Simulation summary

r2SCAN run on Pd3C (P6322) (remark: doubtful: two programs disagree under PBEsol) finished: refractive index at a wavelength of 589 nm = 2.552, refractive index at a wavelength of 193 nm = 1.421
HSE06 run on KNiO2 (potassium nickel oxide) (P4_12_12) finished: theoretical smallest direct gap = 3.33 eV, crystallographic density Dx = 3.49 g/cc
r2SCAN run on TaMnP (tantalum manganese phosphide) (Pnma), (100) surface plane, terminated by half a layer of Ta over Ta finished: electron work function = 4.02 eV
r2SCAN run on BaCu3Si2 (barium copper silicide) (C2/m) finished: partial DOS of Ba 5d states at EF per eV and Ba atom = 0.36, partial DOS of Cu 3d states at EF per eV and Cu atom = 0.12, partial DOS of Si 3p states at EF per eV and Si atom = 0.45
r2SCAN run on Ru2PdAl3 (P4/mmm) finished: mean atoms-in-molecules (AIM) basin volume for Ru = 22.3 Å³, mean atoms-in-molecules (AIM) basin volume for Pd = 20.6 Å³, mean atoms-in-molecules (AIM) basin volume for Al = 5.3 Å³
r2SCAN run on La2Ni3Sb4 (lanthanum nickel antimonide) (P-4m2) finished: spectral reflectance R(λ) at 450 nm = 43 %, spectral reflectance R(λ) at 550 nm = 45 %, spectral reflectance R(λ) at 633 nm = 48 %, spectral reflectance R(λ) at 650 nm = 48 %
r2SCAN + spin-orbit coupling run on AsTeSe (C2/m) (remark: The undoped crystal's own electrons and holes change the coefficient by 10 μV/K or more up to 10¹⁹ per cm³ at 600 K and up to 10¹⁹ at 900 K, and the second set's often at heavier doping and lower temperature too. Those values hang on the gap, and on giving electrons and holes the same relaxation time. r2SCAN usually makes a gap too narrow. HSE06 gives these bands a gap of 0.43 eV) finished: undoped σ/τ along the least conducting axis at 300 K = 0.013 ×10¹⁸ per Ω m s, undoped σ/τ along the least conducting axis at 600 K = 0.35 ×10¹⁸ per Ω m s, undoped σ/τ along the least conducting axis at 900 K = 1.6 ×10¹⁸ per Ω m s
r2SCAN run on YB2C2 (001) (P4/mbm) finished: surface formation energy = 1.77 J/m2
PET-MAD-S 1.6 (machine-learned potential) run on MgTiN2 (magnesium titanium nitride) (I4_1/amd) finished: lowest zone-center optical phonon frequency (negative if imaginary) = 104.4 1/cm
r2SCAN run on HfNbAs (hafnium niobium arsenide) (Pnma) finished: elastic stiffness C44 = 110 GPa, elastic stiffness C55 = 76.7 GPa, elastic stiffness C66 = 128 GPa
r2SCAN+U run on NaCrAs2O7 (C2) finished: ΔE_hull = 5 meV per atom, crystallographic density Dx = 4.24 g/cc
r2SCAN+U run on Li10Fe6V(PO4)8 (P1) (remark: the magnetic order is undecided) finished: magnetic moment per atom = 0.09 Bohr magnetons per atom
r2SCAN run on Sc5S7 (scandium sulfide) (C2/m), (001) surface plane, terminated by S over Sc finished: avg. surface energy γs = 0.54 J/m2, average of the principal surface stresses (mean of both faces, tension positive) = -0.6 N/m
r2SCAN run on SrIrGe3 (strontium iridium germanide) (I4mm) finished: interband ε2 at 3 eV = 15, interband ε2 at 5 eV = 9.0
r2SCAN run on ZrTa4Ru5 (P4/mmm) finished: partial DOS of Zr 4d states at EF per eV and Zr atom = 0.90, partial DOS of Ta 5d states at EF per eV and Ta atom = 0.74, partial DOS of Ru 4d states at EF per eV and Ru atom = 0.51
r2SCAN run on Ag-Ga compound AgGa7 (Fm-3m) finished: per-atom electron population of the occupied Ag(4d) states = 9.7, occupied Ag 4d band center relative to the Fermi level = -5.31 eV, per-atom electron population of the occupied Ga(4s) states = 1.2, occupied Ga 4s band center relative to the Fermi level = -5.30 eV, per-atom electron population of the occupied Ga(4p) states = 1.9, occupied Ga 4p band center relative to the Fermi level = -4.43 eV
HSE06 run on PdAs2O6 (P-31m), (0001) surface, ending in half a plane of Pd over 3 O, from the bulk band edges finished: surface IP = 6.75 eV
r2SCAN run on MgSi2 (magnesium silicide) (P4_332), (310) surface plane finished: electron work function = 3.83 eV
r2SCAN+U+rVV10 run on VRe2O9 (Cmc21) finished: average partial charge on vanadium by Bader partitioning = 2.17 e, average partial charge on rhenium by Bader partitioning = 2.99 e, average partial charge on oxygen by Bader partitioning = -0.90 e
r2SCAN+rVV10 run on Bi9Sb (Cm) finished: theoretical Eg^SOC = 0.00 eV [measured: Bi0.90Sb0.10 (alloy, R-3m): band gap = 0.02 eV (fit to thermopower against temperature)]
LDA run on Ti2MoNi (P4/mmm) finished: volume = 13.8 Å³/atom
r2SCAN run on Sr-Ni-Ga compound SrNi4Ga2 (I4/mcm) finished: width of the hyperbolic frequency range = 0.00 eV, mean ε2 over 800–2500 nm (interband only, no Drude term) = 37
r2SCAN run on CsAgTiO3 (cesium silver titanium oxide) (C2/c) finished: electric field gradient Vzz at Ti = 3.14 ×10²¹ V/m², titanium electric field gradient (EFG) asymmetry parameter = 0.46, magnitude of CQ(Ti) = 18.8 MHz, highest Ti NQR frequency = 3.93 MHz
LDA run on ScTaO4 (scandium tantalate) (I-4m2), -2.25% [001] uniaxial strain finished: volume = 12.6 Å³/atom
r2SCAN+U+rVV10 run on SrAgMnCl6 (strontium silver manganese chloride) (P-31c) finished: magnetic moment per atom = 0.44 Bohr magnetons per atom
r2SCAN run on Si (110) contacted by HfGe finished: interfacial energy γ = 0.49 J/m2
r2SCAN+rVV10 run on K3Pu2ZrSe6 (potassium plutonium zirconium selenide) (C2/m) finished: DOS at EF = 0.46 per eV per atom
LDA run on hexagonal gallium telluride (P6_3/mmc), +2.4% [1-100] uniaxial strain finished: lowest zone-center optical phonon frequency (negative if imaginary) = 19.13 1/cm
r2SCAN+U run on CeI2Br (P2_1/m) finished: average partial charge on cerium by Bader partitioning = 1.92 e, average partial charge on iodine by Bader partitioning = -0.62 e, average partial charge on bromine by Bader partitioning = -0.69 e
r2SCAN with HSE06 band edges run on AgGaGeS4 (AGGS) (I-4), Fe_Ga center (remark: further charges may be stable) finished: (-1/0) CTL above the VBM = 1.72 eV, (-1/0) CTL below the CBM = 1.35 eV
r2SCAN run on Mn-Pd-Cu compound MnPdCu6 (P-6m2) finished: interband ε2 at 3 eV = 10, interband ε2 at 5 eV = 5.2
r2SCAN run on Ti-Bi compound TiBi2 (Fddd) finished: magnetic moment per atom = 0.00 Bohr magnetons per atom